{"compound": "tetragonal HgZnTe2", "space_group": "P-4m2", "system": "biaxially strained by +3% in the (001) plane, cell otherwise fixed", "method": "SOGGA11-X", "calculated E_gap [eV]": 2.24}
{"compound": "triclinic C13H19NO2", "space_group": "P-1", "method": "HSE06", "calculated E_gap [eV]": 4.37}
{"compound": "NbCoGa5", "space_group": "P4/mmm", "method": "r2SCAN", "calculated E_gap [eV]": 0.00}
{"compound": "cubic Cd4As2I3", "space_group": "Pa-3", "system": "lattice parameters and atomic positions from r2SCAN+rVV10", "method": "TASK", "calculated E_gap [eV]": 2.58}
{"compound": "monoclinic GaSc2Al2N5", "space_group": "C2", "method": "HSE06", "calculated E_gap [eV]": 4.00}
{"compound": "RbClF", "space_group": "I4/mmm", "system": "on the lattice of CsClF", "method": "LDA (VWN)", "calculated E_gap [eV]": 2.79}
{"compound": "Ag2InAlS2Se2", "space_group": "C2", "method": "HSE06", "calculated E_gap [eV]": 1.95}
{"compound": "tetragonal Ba4SrAu2O8", "space_group": "I4/mmm", "method": "HSE06", "calculated E_gap [eV]": 2.80}
{"compound": "trigonal CuZnPdF6", "space_group": "P-31c", "method": "HSE06", "calculated E_gap [eV]": 3.22}
{"compound": "Nb1.75Fe0.25O5", "space_group": "C2/c", "system": "random alloy", "method": "HSE06", "calculated E_gap [eV]": 2.36}
{"compound": "tetragonal Rb2CaF4", "space_group": "I4/mmm", "method": "HSE06", "calculated E_gap [eV]": 8.06}
{"compound": "orthorhombic CaIn2O4", "space_group": "Cmcm", "method": "evGW0@PBEsol", "calculated E_gap [eV]": 3.13, "measured": "CaIn2O4 (orthorhombic, Pnma): band gap = 3.88 eV (powder, diffuse reflectance)"}
{"compound": "rhombohedral ZnCN2", "space_group": "R-3m", "system": "-1% strain applied along the [1-100] axis", "method": "r2SCAN+rVV10", "calculated E_gap [eV]": 2.40, "measured": "unstrained ZnCN2 (I-42d): band gap = 4.32 eV (indirect gap)"}
{"compound": "monoclinic Bi2Hg3S2Cl8", "space_group": "C2/m", "system": "lattice parameters and atomic positions from r2SCAN+rVV10", "method": "an optimally tuned hybrid with spin-orbit coupling", "calculated E_gap [eV]": 4.19, "measured": "band gap = 3.26 eV (optical measurement)"}
{"compound": "monoclinic In3GaP3As", "space_group": "Cm", "method": "HSE06", "calculated E_gap [eV]": 1.11}
{"compound": "BaSr2Cu", "system": "(11-20) film, about 9 Å thick (on the ordered crystal's own axes), with Ca for the outermost Ba", "method": "PBEsol", "calculated E_gap [eV]": 0.00}
{"compound": "monoclinic MgNi5As2", "space_group": "P2_1/m", "method": "r2SCAN", "calculated E_gap [eV]": 0.00}
{"compound": "orthorhombic GdOsB4", "space_group": "Pbam", "method": "r2SCAN", "calculated E_gap [eV]": 0.00}
{"compound": "monoclinic C5H10N2O5", "space_group": "C2/c", "method": "evGW0@r2SCAN", "calculated E_gap [eV]": 8.72}
{"compound": "hexagonal Sr5Si7", "space_group": "P-62m", "method": "r2SCAN", "calculated E_gap [eV]": 0.00}
{"compound": "hexagonal GdHoH2I4", "space_group": "P-6m2", "method": "r2SCAN+rVV10", "remark": "4f levels left out", "calculated E_gap [eV]": 2.68}
{"compound": "tetragonal CsLiO", "space_group": "P4/nmm", "method": "HSE06", "calculated E_gap [eV]": 2.90}
{"compound": "monoclinic Rb3Nb2AsSe11", "space_group": "Cc", "system": "lattice parameters and atomic positions from r2SCAN+rVV10", "method": "PBE0", "calculated E_gap [eV]": 2.63}
{"compound": "rhombohedral Ba2Mn2PuN6", "space_group": "R-3m", "method": "HSE06", "calculated E_gap [eV]": 0.00}
{"compound": "rhombohedral Hg4SrAs2", "space_group": "R-3m", "method": "r2SCAN", "calculated E_gap [eV]": 0.00}
{"compound": "trigonal MgYAu2Cd2", "space_group": "P-3m1", "system": "(0001) in-plane biaxial strain of +1%", "method": "HSE12", "calculated E_gap [eV]": 0.00}
{"compound": "tetragonal Ti4ZnIn3", "space_group": "P4/mmm", "method": "PBEsol", "calculated E_gap [eV]": 0.00}
{"compound": "SrCa2SnS4", "space_group": "P2/m", "method": "HSE06", "calculated E_gap [eV]": 2.54}
{"compound": "triclinic C7H14NNaO9P2", "space_group": "P-1", "method": "HSE06", "calculated E_gap [eV]": 4.54}
{"compound": "orthorhombic SrPdO3", "space_group": "Pnma", "method": "HSE06", "calculated E_gap [eV]": 1.28}
{"compound": "monoclinic In4(P2S6)3", "space_group": "P2_1/c", "system": "lattice parameters and atomic positions from r2SCAN+rVV10", "method": "HSE06 with spin-orbit coupling", "calculated E_gap [eV]": 2.54}
{"compound": "tetragonal TiVO4", "space_group": "I4_1md", "system": "-1% strain applied along the [100] axis", "method": "HSE06", "calculated E_gap [eV]": 2.10}